[r2SCAN+rVV10] Bi₃C₂Y₆ (I4/mmm): volume = 26.2 Å³ per atom
[MS-PBEl] Al₅As₃PSb (Imm2): volume = 24.0 Å³ per atom
[PET-MAD-S 1.6+D3(BJ) (machine-learned potential)] α-AlF3 (R-3c): volume = 10.5 Å³ per atom; vs experiment: volume 10.92 Å³/atom (diffraction)
[LDA] BaBi2S4 (R-3m): volume = 26.3 Å³ per atom
[r2SCAN+rVV10] Cu₃SeTe₃Ti (R3m): volume = 24.2 Å³ per atom
[r2SCAN] Al₂CoMn₂Ni₂Pt (P-4m2): volume = 12.7 Å³ per atom
[r2SCAN+SOC] CCa₂GeOs₂Si (Cm): volume = 17.7 Å³ per atom
[CHGNet 0.3.0 (machine-learned potential)] TaW5 (Cmmm): volume = 16.5 Å³ per atom